DFT results

1. FeS in No. 67, T/K = 600: r²SCAN+rVV10 median speed (heat carriers along the best direction) 3.1 km/s, median lifetime (heat carriers along the best direction) 7.9 ps
2. Pd3Ga in P4/mbm: r2SCAN colour CIELAB (L*) 80, colour CIELAB (a*) 0.00, colour CIELAB (b*) 3, colour CIELAB (C*) 3
3. ilmenite-type MgGeO3 in No. 148: r2SCAN nearest neighbours (Ge–O) 1.86 Å, nearest neighbours (Mg–O) 2.02 Å
4. AlAuB4 in No. 191: LDA volume 9.2 Å³ per atom
5. C12H16AgBF4N4O2 in P-4: HSE06 calculated least direct gap 6.60 eV, calculated band gap with spin-orbit coupling 6.53 eV
6. KAg2Sb in No. 225: PBEsol density 6.945 g/cm³, mean distance to the nearest neighbour 3.081 Å, lattice constant a 7.115 Å, mean distance from the Ag site to its 8 nearest neighbours 3.081 Å
7. MnIn in No. 123: r2SCAN density of states within about 0.2 eV of the Fermi level 0.616 states/eV per atom, mean Fermi velocity 4.916 10⁵ m/s, spin polarisation near the Fermi level -41.89 %, shear modulus (Hill average) 35.31 GPa, Young's modulus (Hill average) 86.89 GPa, elastic constant C11 99.18 GPa
8. BaPd4Pt in No. 65: r2SCAN plasma frequency 4.36 eV, rms Fermi velocity 4.12 ×10⁵ m/s, resistivity times mean free path 11.5 ×10⁻¹⁶ Ω m², lowest plasma frequency 3.59 eV, highest plasma frequency 4.99 eV, resistivity times mean free path along best axis 8.35 ×10⁻¹⁶ Ω m²
9. (NH4)2NaGaF6 in No. 225: r2SCAN volume 8.4 Å³ per atom
10. TiPd5P in No. 123: r2SCAN electrons per atom (filled shells, Ti 3d) 2.6, band centre from the Fermi level (filled shells, Ti 3d) -2.88 eV, electrons per atom (filled shells, Pd 4d) 9.2, band centre from the Fermi level (filled shells, Pd 4d) -3.84 eV, electrons per atom (filled shells, P 3p) 3.6, band centre from the Fermi level (filled shells, P 3p) -5.51 eV
11. Ag4Cl5 in No. 2: r²SCAN+rVV10 mean Bader charge (Ag) 0.68 e, mean Bader charge (Cl) -0.55 e
12. FeGaGe2 in No. 164: r2SCAN (remark: the magnetic order is undecided) largest atomic moment 2.66 μB, magnetisation 0.36 T, size of the spin polarisation at Fermi level 27 %, lead of parallel spins over the best other order 2 meV per magnetic atom
13. SrBi2Nb2O9 in Cmc21: r2SCAN highest phonon frequency 885 cm-1, mean phonon frequency 315 cm-1, Debye temperature of the mean phonon frequency 604 K, widest phonon gap 0 cm-1, zero point energy 58.5 meV/atom, isochoric specific heat at 298 K 0.336 J/(g K)
14. ScCuGa in No. 12: r2SCAN shear modulus 60.4 GPa, Young's modulus 152 GPa, Poisson ratio 0.26, density 6.01 g/cm³, hydrostatic bulk modulus 103 GPa, universal anisotropy index 0.23
15. AgCd2AlSe4 in No. 31, temperature: 300, carriers: holes, doping: 19: r2SCAN mobility of holes at 300 K by AMSET along the second-best axis 9 cm²/(V s), share of polar phonons in the pure crystal's scattering of holes at 300 K 94 %, rate at which polar phonons scatter holes in the pure crystal at 300 K 107.3 per ps, mobility with 10¹⁹ holes per cm³ at 300 K by AMSET 16 cm²/(V s), conductivity with 10¹⁹ holes per cm³ at 300 K by AMSET 26 S/cm, peak power factor with holes at 300 K by AMSET along the best axis 9.9 μW/(cm K²)
16. B1 PbS: PBEsol volume 25.6 Å³ per atom; vs experiment: volume = 26.06 Å³/atom (250 K, diffraction)
17. NbNiAu in No. 187: r2SCAN interband ε2 (3 eV) 20, interband ε2 (5 eV) 5.6
18. AgAuF6 in No. 148: r²SCAN + spin-orbit coupling (remark: The undoped crystal's own electrons and holes change the coefficient by 10 μV/K or more up to 10¹⁸ per cm³ at 600 K and up to 10¹⁹ at 900 K, and the second set's often at heavier doping and lower temperature too. Those values hang on the gap, and on giving electrons and holes the same relaxation time. r2SCAN usually makes a gap too narrow. HSE06 gives these bands a gap of 1.39 eV) undoped Seebeck coefficient with scattering by density of states (600 K) -75 μV/K, undoped Seebeck coefficient with scattering by density of states (900 K) -73 μV/K
19. CaAu4Ge2 in No. 12: r2SCAN (remark: metallic, and in good metals electrons carry most of the heat) bulk over shear modulus 3.45, longitudinal sound speed 3.27 km/s, transverse sound speed 1.50 km/s, mean sound speed 1.69 km/s, Debye temperature 183 K, minimum lattice thermal conductivity 0.46 W/(m K)
20. Y2TiMoCSi2 in Cm, Cm order with 33% unlike pairs: PBEsol formation energy -0.67 eV per atom
21. Ta3Al5 in No. 65: r2SCAN formation energy -0.27 eV per atom
22. Sr4Nb2O9 in C2/c: r²SCAN shifted to the HSE06 gap refractive index at 589 nm (at 15° from a) 2.05, refractive index at 589 nm (along b) 2.06, refractive index at 589 nm (at 35° from c) 2.06
23. Th3P4-type Th3Sb4: r²SCAN+rVV10 and r²SCAN (remark: signs depend on the cell's orientation) piezoelectric strain coefficient (d14) -6.8 pC/N
24. SrSnB2S6 in No. 148, T/K = 300: r2SCAN median free path (heat carriers) 18 nm, median speed (heat carriers) 2.4 km/s, median lifetime (heat carriers) 7.2 ps
25. α-PbO in P4/nmm: AFQMC cohesive energy 4.295 eV/atom; vs experiment: cohesive energy = 3.4214 eV per atom (red, 0 K)
26. Ni2TiS4 in Imma: a learned potential, on a structure that the potential relaxed and DFT didn't volume by a learned potential, on a structure that it relaxed and DFT didn't 16.23 Å³ per atom, formation energy by a learned potential, on a structure that it relaxed and DFT didn't -0.821 eV per atom, energy above rivals by a learned potential, on a structure that it relaxed and DFT didn't 52 meV per atom
27. LaAgAu2Ga2 in P-3m1: r2SCAN shear modulus 32.6 GPa, Young's modulus 87.8 GPa, Poisson ratio 0.35, density 10.5 g/cm³, hydrostatic bulk modulus 93.2 GPa, universal anisotropy index 0.54
28. 2H-AlN, Y–O defect pair (Y_Al–O_N): HSE06 (remark: shallow levels aren't counted) highest stable charge 1 e, lowest stable charge -1 e
29. Al(IO3)3 in No. 173: r2SCAN rms displacement at 298 K (Al, c) 0.092 Å, rms displacement at 298 K (Al, perpendicular to c) 0.080 Å, rms displacement at 298 K (I, c) 0.090 Å, rms displacement at 298 K (I, perpendicular to c) 0.084 Å, rms displacement at 298 K (O, c) 0.118 Å, rms displacement at 298 K (O, perpendicular to c) 0.104 Å
30. PbIBr2 in C2/m: r²SCAN+rVV10 energy above hull 49 meV/atom, cohesive energy 2.62 eV/atom, density 5.13 g/cm³, formation energy with spin-orbit coupling -0.670 eV/atom
31. TiTaV2O6 in No. 1: r²SCAN+U switching barrier upper bound 260 meV/atom
32. As2TeSe2 in No. 160: r²SCAN+rVV10 energy above hull 21 meV/atom, cohesive energy 2.88 eV/atom, density 5.84 g/cm³, formation energy with spin-orbit coupling -0.070 eV/atom